Calculated properties

Task: estimate the r2SCAN+SOC result for electrons in Al$_{5}$P$_{3}$S$_{3}$ (Pmm2).
Answer: thermopower at 300 K for a doping level of 1e+18 cm⁻³ -446 uV/K, thermopower at 300 K for a doping level of 1e+19 cm⁻³ -255 uV/K, thermopower at 300 K for a doping level of 1e+20 cm⁻³ -106 uV/K and thermopower at 300 K for a doping level of 1e+21 cm⁻³ -30 uV/K

Task: estimate the HSE06 result for RhNi$_{3}$Cu$_{3}$Al (R3m).
Answer: density of electronic states g(E) within roughly 0.2 eV on either side of the Fermi level 0.461 states/eV per atom

Q: What does r2SCAN+SOC give for holes in Ta$_{2}$NiRuSn$_{2}$ (I$\bar{4}$2d) (remark: The undoped crystal's own electrons and holes change the coefficient by 10 μV/K or more up to 10¹⁹ per cm³ at 600 K and up to 10²⁰ at 900 K, and the second set's often at heavier doping and lower temperature too. Those values, of which some even have their sign reversed, hang on the gap, and on giving electrons and holes the same relaxation time. HSE06 gives these bands a gap of 0.64 eV)?
A: The thermopower at 600 K for a doping level of 1e+18 cm⁻³ is 157 uV/K, the thermopower at 600 K for a doping level of 1e+19 cm⁻³ is 350 uV/K, the thermopower at 600 K for a doping level of 1e+20 cm⁻³ is 202 uV/K and the thermopower at 600 K for a doping level of 1e+21 cm⁻³ is 137 uV/K.

Q: What does r2SCAN with HSE06 band edges give for interstitial H in KTlO2 (R-3m) (in the growth that favours it most)?
A: The ΔE$_{f}$(q = +1) with the Fermi energy at the VBM is -0.88 eV and the ΔE$_{f}$(q = 0) with the Fermi energy at the VBM is 1.17 eV.

Task: estimate the r2SCAN+U+rVV10 result for RbMoCl$_{6}$ (Cm).
Answer: E(VB) − E(VB−1) in the spin channel of the valence-band maximum 0.35 eV

Task: estimate the HSE06 result for Mg$_{3}$Ti$_{9}$O$_{20}$ (P1).
Answer: largest unsigned sphere-projected magnetic moment among titanium sites 0.65 μ_B

Q: What does r2SCAN+rVV10 shifted to the HSE06 gap give for CsCdBr3 (P63/mmc)?
A: The n(E ⊥ c) at 589 nm is 1.90 and the index of refraction along c at a wavelength of 589 nm is 1.91.
Measurements on CsCdBr3 (P63/mmc) find a refractive index of 1.76 (hexagonal, at 1000 nm) and a refractive index of 1.76 (at 1000 nm, quoted in a review table).

Q: What does HSE06+SOC give for electrons in CuIn2AsS2 (I-4m2)?
A: The thermopower at 900 K for a doping level of 1e+18 cm⁻³ is -290 uV/K and the thermopower at 900 K for a doping level of 1e+19 cm⁻³ is -168 uV/K.

Q: What does HSE06 give for ordered Mg$_{0.25}$Hg$_{0.75}$O (P$\bar{4}$3m)?
A: The frequency of the lowest Γ-point optical mode (negative values denote imaginary frequencies) is 37.17 cm^-1.

Q: What does r2SCAN+rVV10 give for K4Ce3HfS8 (R-3m)?
A: The unscreened plasma frequency is 1.43 eV, the v$_{F}$,rms is 2.24 ×10⁵ m/s, the ρ$_{0λ}$ product is 55.4 ×10⁻¹⁶ Ω m², the minimum plasma frequency is 1.17 eV, the maximum plasma frequency is 1.55 eV and the ρλ product along the best axis is 47.7 ×10⁻¹⁶ Ω m².

Q: What does r2SCAN+rVV10 with HSE06 band edges give for H at an interstitial site (H$_{\mathrm{i}}$) in CdBeTe$_{2}$ (I$\bar{4}$2d) (in the growth that favours it most)?
A: The formation energy ΔE$_{f}$ with the Fermi level at the center of the bandgap is 1.65 eV.

Q: What does r2SCAN give for La$_{2}$MgC (P6$_{3}$/mmc) (remark: metallic, and in good metals electrons carry most of the heat)?
A: The ratio of bulk to shear moduli (K/G) is 2.97, the longitudinal wave speed c$_{L}$ is 3.33 km/s, the sound velocity v$_{T}$ (shear mode) is 1.60 km/s, the Debye sound velocity v$_{D}$ is 1.80 km/s, the characteristic Debye temperature Θ is 177 K and the theoretical minimum κ$_{L}$ is 0.40 W/m-K.